Task: estimate the r2SCAN result for ScAlTiO5 in C2/c, No. 15.
Answer: calculated least direct gap 4.13 eV

Q: What does r²SCAN+U give for Cu3Ta4O12 in C2/m, No. 12?
A: The calculated least direct gap is 0.28 eV.

Task: estimate the r²SCAN+U+rVV10 result for C22H34CoN2O20Zn in P-1, No. 2.
Answer: calculated least direct gap 3.33 eV

Q: What does HSE06 give for Ba2HoReO6 in Fm-3m (remark: 4f levels left out)?
A: The calculated least direct gap is 1.29 eV.

Q: What does r²SCAN+rVV10 give for C19H13ClO in Pc, No. 7?
A: The calculated least direct gap is 2.24 eV.

Q: What does HSE06 give for CdPtF6 in P-31c, No. 163?
A: The calculated least direct gap is 4.44 eV, the calculated band gap with spin-orbit coupling is 4.20 eV and the calculated least direct gap with spin-orbit coupling is 4.28 eV.

Q: What does HSE06 give for K2CuCrSe4 in Fddd, No. 70?
A: The calculated least direct gap is 0.58 eV.

Q: What does HSE06 give for K3NpSb2Se6 in C2/m, No. 12?
A: The calculated least direct gap is 2.00 eV.

Task: estimate the HSE06 result for CdSnBr4 in C2/m, No. 12.
Answer: calculated least direct gap 3.42 eV, calculated band gap with spin-orbit coupling 2.93 eV and calculated least direct gap with spin-orbit coupling 3.35 eV

Q: What does r²SCANh give for KCaSiO3(OH) in P2_1, No. 4?
A: The calculated least direct gap is 5.92 eV, the density is 2.84 g/cm³ and the energy above competing phases is 18 meV/atom.

Task: estimate the HSE06 result for CrTaO4 in P2_1/c, No. 14.
Answer: calculated least direct gap 3.53 eV and calculated band gap with spin-orbit coupling 3.47 eV
Measurements on CrTaO4 (alloy, P42/mnm) find a band gap of 2.82 eV (UV-vis diffuse reflectance).

Q: What does r2SCAN give for YScN2 in P4/mmm?
A: The calculated least direct gap is 0.43 eV.

Q: What does HSE06 give for Ca2PO3N in Pnma, No. 62?
A: The calculated least direct gap is 5.42 eV, the density is 3.31 g/cm³ and the energy above competing phases is -7 meV/atom.

Q: What does r2SCAN give for Ag2SeO3 in P2_1/c, No. 14?
A: The calculated least direct gap is 2.28 eV.

Task: estimate the HSE06 result for NiRuTe4 in P2_1/c, No. 14.
Answer: calculated least direct gap 0.59 eV

Task: estimate the HSE06 result for V2O5 in C2/m, No. 12.
Answer: calculated least direct gap 3.31 eV
Experiment gives V2O5 (Pmmn) a smallest direct gap of 2.3 eV (powder, diffuse reflectance).

Q: What does HSE06 give for FrICl6 in R-3m, No. 166?
A: The calculated least direct gap is 2.91 eV, the calculated band gap with spin-orbit coupling is 2.43 eV and the calculated least direct gap with spin-orbit coupling is 2.43 eV.

Task: estimate the HSE06 result for Cs2Li2SiO4 in P-1, No. 2.
Answer: calculated least direct gap 5.68 eV and calculated band gap with spin-orbit coupling 5.54 eV

Task: estimate the HSE06 result for pyrite-type MgSe2 in Pa-3, No. 205.
Answer: calculated least direct gap 2.83 eV

Q: What does HSE06 give for Mg2SnGeP4 in I-4, No. 82?
A: The calculated least direct gap is 2.27 eV, the calculated band gap with spin-orbit coupling is 2.26 eV and the calculated least direct gap with spin-orbit coupling is 2.26 eV.

Task: estimate the HSE06 result for Rb2NpRu3O12 in P2, No. 3.
Answer: calculated least direct gap 1.45 eV

Q: What does HSE06 give for KLiCdO2 in C2/m, No. 12?
A: The calculated least direct gap is 2.80 eV and the calculated band gap with spin-orbit coupling is 2.80 eV.

Task: estimate the HSE06 result for CsLiTl2Cl8 in R32, No. 155.
Answer: calculated least direct gap 3.56 eV, calculated band gap with spin-orbit coupling 3.48 eV and calculated least direct gap with spin-orbit coupling 3.54 eV

Q: What does r²SCAN+rVV10 give for Tl2CdI2Cl2 in I4/mmm?
A: The calculated least direct gap is 2.84 eV and the calculated band gap with spin-orbit coupling is 2.27 eV.

Task: estimate the HSE06 result for Fr3(B12H12)At in R-3m, No. 166.
Answer: calculated least direct gap 4.75 eV, calculated band gap with spin-orbit coupling 3.99 eV and calculated least direct gap with spin-orbit coupling 3.99 eV

Q: What does HSE06+D3 give for Na3VB6O13 in P2_12_12_1, No. 19?
A: The calculated least direct gap is 5.32 eV.

Task: estimate the HSE06 result for Ru2VIn in Fm-3m, No. 225.
Answer: calculated least direct gap 0.89 eV, density 10.46 g/cm³ and energy above competing phases 48 meV/atom

Q: What does r²SCAN+rVV10 give for C8H11N5O3 in P-1, No. 2?
A: The calculated least direct gap is 3.44 eV.

Q: What does HSE06 give for LiPbPuBr6 in P-31c, No. 163?
A: The calculated least direct gap is 3.32 eV.

Task: estimate the r2SCAN result for Sr2CuF6 in Cmce.
Answer: calculated least direct gap 2.62 eV

Q: What does HSE06 give for LiBa2AgO4 in P4/mmm, No. 123?
A: The calculated least direct gap is 2.16 eV and the calculated band gap with spin-orbit coupling is 2.17 eV.